* Cu<sub>3</sub>Ge in I4/mmm, tetragonal: r²SCAN occupation n_3d per Cu atom 9.7, E<sub>F</sub>-referenced center of mass of the occupied Cu 3d partial DOS -3.54 eV, occupation n_4s per Ge atom 1.6, E<sub>F</sub>-referenced center of mass of the occupied Ge 4s partial DOS -9.30 eV, occupation n_4p per Ge atom 3.4, E<sub>F</sub>-referenced center of mass of the occupied Ge 4p partial DOS -4.42 eV
* C<sub>32</sub>H<sub>24</sub>Cl<sub>2</sub>Cu<sub>2</sub>N<sub>4</sub>O<sub>6</sub> in P-1, triclinic: r2SCAN+rVV10 site-projected magnetic moment of Cu 0.68 μ_B
* NaCrO2 in C2/m, on the lattice of InCrO2: GGA-PBEsol average distance from each atom to its closest neighbor 2.060 Å, mean Na-site bond distance (CN = 2) 2.234 Å
* IrNi<sub>3</sub>O<sub>5</sub> in Pmn2<sub>1</sub>, orthorhombic: r2SCAN+U average volume per atom 9.7 A^3/atom
* SnSr<sub>2</sub> in Pnma, orthorhombic, H in an interstitial position, in the growth that favours it most: r2SCAN with HSE06 band edges (remark: further charges may be stable) formation energy ΔE<sub>f</sub> with the Fermi level at the center of the bandgap 0.63 eV
* FeKS<sub>3</sub>Zr in Cmcm, orthorhombic: HSE06 theoretical band gap in one spin channel 1.73 eV
* CuIrPt<sub>2</sub> in R-3m, rhombohedral: r²SCAN small-sphere absorption in water over the 400–700 nm range 11 μm²/μm³, small-sphere absorption in water over the 700–1350 nm range 1.9 μm²/μm³
* LaPd2In in P63/mmc, (11-20) surface: r²SCAN work function φ 3.47 eV
* L21 Au<sub>2</sub>InY: r²SCAN density 11.82 g/cc, signed distance to the hull of all other phases (positive above) -10 meV atom⁻¹, cohesive energy 4.12 eV per atom, total DOS at the Fermi energy 0.39 per eV per atom
* Li4MnSi2S7 in Cc: r²SCAN minimum Si–S interatomic distance 2.09 Å, minimum Li–S interatomic distance 2.38 Å, minimum Mn–S interatomic distance 2.39 Å
* β-N<sub>4</sub>Si<sub>3</sub> in P6<sub>3</sub>/m, hexagonal, O in an interstitial position paired with a vacancy on the Si sublattice: HSE06 (remark: the host may rearrange around v_Si–O_i(-5); v_Si–O_i(-5) may not be converged; v_Si–O_i can rearrange into a lower defect) total magnetic moment in charge state -5 1 μ_B
* CaCo<sub>2</sub>P<sub>2</sub> in I4/mmm, tetragonal: r²SCAN single-crystal elastic constant C11 268 GPa, single-crystal elastic constant C12 42.6 GPa, single-crystal elastic constant C13 54.8 GPa, single-crystal elastic constant C33 117 GPa, single-crystal elastic constant C44 100 GPa, single-crystal elastic constant C66 91.9 GPa
* Cl<sub>5</sub>Cs<sub>2</sub>HgNa in Cmc2<sub>1</sub>, orthorhombic: r2SCAN+rVV10 minimum Hg–Cl interatomic distance 2.48 Å, minimum Na–Cl interatomic distance 2.58 Å, minimum Cs–Cl interatomic distance 3.37 Å
* PaRbS<sub>3</sub> in Pm-3m, cubic, vacancy on the Pa sublattice, in the growth that favours it most: r2SCAN+rVV10 with HSE06 band edges formation energy ΔE<sub>f</sub> with the Fermi level at the center of the bandgap 2.63 eV
* EuGeLi<sub>2</sub>S<sub>2</sub>Se<sub>2</sub> in C2, monoclinic: r²SCAN occupation n_5d per Eu atom 1.3, occupation n_4f per Eu atom 7.0, Eu 4f-band center vs. VBM (occupied states) -0.05 eV, occupation n_4s per Ge atom 1.2, Ge 4s-band center vs. VBM (occupied states) -11.17 eV, occupation n_4p per Ge atom 2.2
* C<sub>10</sub>H<sub>8</sub>N<sub>14</sub>Zn in P-1, triclinic: r2SCAN+rVV10 energy above hull (E<sub>hull</sub>) 377 meV atom⁻¹, cohesive energy 4.78 eV per atom, density 1.82 g/cc
* Tb4PtGa12 in Im-3m, (111) facet, Pt-terminated, with 3 Ga beneath: r²SCAN work function φ 4.33 eV
* Ir<sub>2</sub>RhZn<sub>5</sub> in I4/mmm, tetragonal: r²SCAN Rh 4d contribution to N(E<sub>F</sub>) in states per eV per Rh atom 0.37, Ir 5d contribution to N(E<sub>F</sub>) in states per eV per Ir atom 0.38, Zn 3d contribution to N(E<sub>F</sub>) in states per eV per Zn atom 0.016
* AlBCu<sub>2</sub>Se<sub>4</sub> in I-4, tetragonal, Mg on the Cu site, site 2c at 0 0.5 0.25, in the growth that favours it most: r2SCAN with HSE06 band edges defect formation energy ΔH<sub>D</sub>,q (q = +1, E<sub>F</sub> = E<sub>V</sub>) 0.22 eV, defect formation energy ΔH<sub>D</sub>,q (q = 0, E<sub>F</sub> = E<sub>V</sub>) 2.57 eV, defect formation energy ΔH<sub>D</sub>,q (q = -1, E<sub>F</sub> = E<sub>V</sub>) 4.57 eV
* Cu2GaAlO4 in P-6m2: GGA-PBEsol wavenumber of the lowest-lying optical phonon at the Brillouin zone centre (negative if imaginary) 35.56 cm^-1, average high-frequency dielectric constant 5.883, orientation-averaged phonon thermal conductivity at 300 K 29.43 W/mK, c-axis lattice thermal conductivity at 300 K 35.81 W/mK, isotopically pure lattice thermal conductivity κ<sub>pure</sub> at 300 K, averaged over x, y and z 29.87 W/mK, static refractive index n(0) averaged over directions 2.425
* AgLaNb<sub>2</sub>O<sub>7</sub> in I-4m2, tetragonal: r²SCAN average volume per atom 14.7 A^3/atom; vs experiment: AgLaNb2O7 (I41/acd): volume = 14.63 Å³/atom (diffraction)
* AlGaS<sub>4</sub>Zn in I-4, tetragonal, at 600 K: r²SCAN frequency below which phonons contribute 50% of κ<sub>L</sub> in 100 nm grains 60 cm^-1, frequency below which phonons contribute 90% of κ<sub>L</sub> in 100 nm grains 101 cm^-1
* MoTe<sub>2</sub> monolayer/ZrSiSe: r2SCAN+rVV10 with HSE06 band edges (remark: this method failed a lab check: a barrier's change between two contacts, against spectra) barrier height Φ<sub>Bn</sub> 1.14 eV, barrier height Φ<sub>Bp</sub> 0.231 eV
* MgAgAs-type AuErSn, at 600 K: r²SCAN lattice thermal conductivity κ<sub>L</sub> 3.5 W/mK, lattice thermal conductivity κ<sub>pure</sub> of isotopically pure material 3.6 W/mK, κ<sub>L</sub> at 100 nm grain size 2.4 W/mK, lattice thermal diffusivity 2.1 mm²/s, volumetric specific heat at constant volume 1.69 MJ/(m³ K), C<sub>v</sub>-weighted anharmonic phonon linewidth as % of frequency 1.6
* PaNbO5 in P2221: r²SCAN m<sub>e</sub>* along c 0.75 m_0, electron mass parallel to the b-axis 0.81 m_0
* Se<sub>3</sub>SrY<sub>2</sub> in Immm, orthorhombic: r2SCAN+rVV10 intensity reflection coefficient at 450 nm 7 %, intensity reflection coefficient at 550 nm 17 %, intensity reflection coefficient at 633 nm 49 %, intensity reflection coefficient at 650 nm 55 %
* Co<sub>7</sub>Ru in Fm-3m, cubic: r²SCAN absorptive part of the interband relative permittivity at 3 eV 18, absorptive part of the interband relative permittivity at 5 eV 4.9
* CaF<sub>6</sub>Sn in R-3, rhombohedral: r2SCAN shifted to the HSE06 gap refractive index n (λ → ∞) 1.38, high-frequency dielectric constant ε<sub>∞</sub> 1.89, index of refraction n for 589 nm light 1.38, Δn (long-wavelength limit) 0.001, Δn at 589 nm 0.001, Abbe coefficient 92
* Bi<sub>2</sub>Mg<sub>2</sub>Sr in C2/m, monoclinic: r2SCAN shifted to the HSE06 gap + SOC theoretical energy difference ΔE (absorption onset minus band gap) 0.42 eV, photon energy hν at the 10 per micron onset of direct absorption 1.50 eV, optical absorption coefficient for vertical transitions at a wavelength of 589 nm 33 per μm, theoretical maximum power conversion efficiency of a 0.5 μm thick solar cell from direct absorption 0.3 %
* 1T-HfTe<sub>2</sub>: r2SCAN+rVV10 absorptive part of the interband relative permittivity at 3 eV 4.4, absorptive part of the interband relative permittivity at 5 eV 8.6
* Ba<sub>2</sub>O<sub>6</sub>SnTi in Fm-3m, cubic, vacancy on the O sublattice, in the growth that favours it most: r2SCAN with HSE06 band edges (remark: further charges may be stable) defect formation energy ΔH<sub>D</sub>,q (q = +2, E<sub>F</sub> = E<sub>V</sub>) -3.86 eV, defect formation energy ΔH<sub>D</sub>,q (q = +1, E<sub>F</sub> = E<sub>V</sub>) -1.17 eV, defect formation energy ΔH<sub>D</sub>,q (q = 0, E<sub>F</sub> = E<sub>V</sub>) 1.38 eV
* MnRuRhGa in R3m, at 12 GPa: GGA-PBEsol volume change -4.554 %